Simulation summary

At the r²SCAN+U level, ThPuO4 [R-3m, no. 166] shows an electric field gradient Vzz at Th of 6.13 ×10²¹ V/m², an electric field gradient asymmetry η at the thorium nucleus of 0.00, a Th quadrupolar coupling constant CQ (absolute value) of 461 MHz and a highest NQR transition frequency for Th of 138 MHz.
According to r²SCAN+rVV10, Ba3Sn2P4 [P21/c, no. 14] has an enthalpy of formation of -0.96 eV atom⁻¹.
According to DFT-r2SCAN, TiV2W5 [I4/mmm, no. 139] has a DOS(EF) of 0.88 per eV per atom.
According to DFT-r2SCAN, MgTiAgAu [F-43m, no. 216] has a plasma energy of 3.53 eV, a Fermi velocity vF (rms) of 3.81 ×10⁵ m/s and a λ × ρ0 of 16.3 ×10⁻¹⁶ Ω m².
At the r²SCAN+rVV10 level, Y2In3PuTe6 [C2/m, no. 12] shows an electric field gradient Vzz at Y of -0.48 ×10²¹ V/m² and an electric field gradient asymmetry η at the yttrium nucleus of 0.10.
At the DFT-HSE06 level, WCo2Cu [I4/mmm] (on the lattice of WRh2Cu) shows a calculated electronic band gap of 0.00 eV.
According to r²SCAN+rVV10, Rb2NpI2Cl4 [C2/m, no. 12] has an energy separation to the next valence band of the same spin of 0.12 eV.
According to r²SCAN shifted to the HSE06 gap, sodalite-type Mg4P6N12S has a RI (long-wavelength limit) of 1.90, an ε_inf of 3.60, an index of refraction n for 589 nm light of 1.93, a νd of 48, a direct-transition absorption onset at α = 1 × 10⁴ cm⁻¹ of 6.99 eV and a calculated energy difference ΔE (absorption onset minus band gap) of 0.64 eV.
At the OFR2 level, hcp Au [P63/mmc, no. 194] (-1% [11-20] uniaxial strain) (remark: doubtful: the k-mesh, or the interpolation on it, may be too coarse) shows an E_strained − E_unstrained of 0.856 meV atom⁻¹ and a tension-positive uniaxial stress of -1.630 GPa.
At the r²SCAN shifted to the HSE06 gap level, La2WO6 [C2/c] shows a direct-transition absorption onset at α = 1 × 10⁴ cm⁻¹ of 4.75 eV, a calculated energy difference ΔE (absorption onset minus band gap) of 0.34 eV, a direct-transition absorption onset at α = 10 × 10⁴ cm⁻¹ of 5.22 eV, a direct optical absorption coefficient α at λ = 589 nm of 0.00 per μm and an ideal PCE at 0.5 μm absorber thickness (direct transitions only) of 0.0 %.
According to DFT-r2SCAN, the Cu 2p core level of CaCuO2 [P4/mmm, no. 123] (reference: copper, in space group 225) (remark: Divalent Cu's line probably comes out about 1.5 eV too low, so even the shift's sign may be wrong) has an initial-state contribution to the binding energy shift of 0.22 eV.
According to r²SCAN+U, ilmenite-type NaMnCl3 (300 K) has a phonon frequency at 50% of cumulative κ_lat (grain size 100 nm) of 48 cm⁻¹ and a phonon frequency at 90% of cumulative κ_lat (grain size 100 nm) of 134 cm⁻¹.